DFT results

| crystal | space group | system | functional | remark | result | observed |
|---|---|---|---|---|---|---|
| Sr2Mg6Al | C2/m | - | r2SCAN | - | width of hyperbolic range 0.00 eV; mean interband ε2 from 800 to 2500 nm 51 | - |
| Mg5Ir6Al | Immm | - | HSE06 | - | formation energy -0.51 eV per atom | - |
| cubic TiN(100) on top of tetragonal LaOCl(001) | - | - | r2SCAN+rVV10 | this method failed a lab check: work of separation | work of separation 0.482 J/m² | - |
| Mg3Ni2Sn | Fd-3m | - | r2SCAN | - | bulk modulus 85 GPa | - |
| La3FeSiS7 | P6_3 | (10-10) facet, outermost layer half a plane of Fe, subsurface S, from the bulk band edges | HSE06 | - | surface ionization energy 4.04 eV | - |
| Zr2CTe | R3m | - | r2SCAN | - | mean Bader charge (Zr) 1.66 e; mean Bader charge (C) -2.20 e; mean Bader charge (Te) -1.12 e | - |
| Fm-3m Ni(111) on Fm-3m ZrO2(111) | - | - | r2SCAN+rVV10 | - | shortest distance across 1.96 Å; interface dipole 0.799 eV | - |
| BiNbO4 | P-1 | -1% biaxial strain in the (010) plane | PET-OMat-S (machine-learned potential) | - | volume 14.0 Å³ per atom | unstrained BiNbO4 (P-1): volume = 13.55 Å³/atom (diffraction) |
| Sr2Pd6Ge3 | P31m | point defect K_Sr, substituted fraction x = 1/6 | PBEsol | - | density of states within about 0.4 eV of the Fermi level 0.483 states/eV per atom | - |
| Tl2ZnSiTe4 | I-42m | point defect V_Zn×, 32-atom cell, chemical potentials of the pure elements | LDA | - | formation energy 1.89 eV | - |
| Sr2Mg3Pd4 | Cmce | - | r2SCAN | - | nearest neighbours (Mg–Pd) 2.67 Å; nearest neighbours (Sr–Pd) 3.02 Å | - |
| Ba8Sn2Bi | C2/m | - | r2SCAN | - | largest spin moment within a sphere 0.15 μB | - |
| LaMnFeC2 | I-4m2 | - | r2SCAN+SOC | - | orbital moments (spins along a, Fe) 0.035 μB | - |
| Sr2OTe | P4/nmm | - | r2SCAN+rVV10 | - | mean on site force constant (Sr) 97 N/m; mean on site force constant (O) 108 N/m; mean on site force constant (Te) 61 N/m | - |
| Zr3Ti3Ga2 | P-6m2 | - | PBEsol | - | volume 17.9 Å³ per atom | - |
| LaTh3Te4 | P4/mmm | - | r2SCAN+rVV10 | the magnetic order is undecided | largest atomic moment 0.15 μB; magnetisation 0.00 T; size of the spin polarisation at Fermi level 0.00 %; lead of parallel spins over the best other order -4 meV per magnetic atom | - |